* Nb3Ru5B2 (P4/mbm): r2SCAN K0 288 GPa
* Ho2Cu(SO4)2(TeO3)2 (P-1): r2SCAN K0 61 GPa
* lanthanum tin arsenide La2SnAs (Cmcm): r2SCAN+rVV10 K0 65 GPa
* ScSnTaO6 (P42nm): r2SCAN K0 212 GPa
* lanthanum iridium oxide La2Ir2O7 (Pnnm): r2SCAN K0 153 GPa
* BaV2(P2O7)2 (P-1): r2SCAN+U K0 56 GPa
* delafossite AgGaO2 (R-3m): PBE K0 136 GPa [lab value: bulk modulus 169 GPa (3-layer polytype, powder, synchrotron XRD to 9.7 GPa)]
* ScFe2SiC (Cmcm): r2SCAN K0 202 GPa
* lithium palladium hydride Li2PdH4 (I4/mmm): r2SCAN K0 32 GPa
* Sc-Ga compound ScGa3 (I4/mmm): r2SCAN K0 85 GPa
* lanthanum tantalum oxide La3TaO7 (Cmmm): r2SCAN K0 148 GPa
* ordered Hg0.25Cd0.75S0.5Te0.5 (P3m1): PBEsol K0 48 GPa
* CdAlPSe (R3m): r2SCAN K0 69 GPa
* ordered CdSnSb1.5P0.5 (C2): r2SCAN+rVV10 K0 49 GPa
* palladium gallium sulfide Pd3Ga2S2 (R-3m): r2SCAN K0 85 GPa
* Nb-Fe-Co compound Nb2Fe3Co (P6_3/mmc): PBEsol K0 232 GPa
* La-Ru-In compound La3RuIn (P6_3/mmc): r2SCAN K0 43 GPa
* Gd-Sn compound Gd3Sn7 (Cmmm): r2SCAN K0 62 GPa
* Ag2NiGaF8 (P2/m): r2SCAN+U K0 43 GPa
* lanthanum tin oxide La2SnO5 (Pnma): r2SCAN K0 143 GPa
* Pd-Ni compound PdNi5 (Cmmm): PET-OMat-S (machine-learned potential) K0 195 GPa
* Ru2CrGe (Fm-3m): r2SCAN K0 252 GPa
* zirconium chromium silicide ZrCrSi (Pnma): r2SCAN K0 126 GPa
* Ba8As5Se (I-4): r2SCAN+rVV10 K0 35 GPa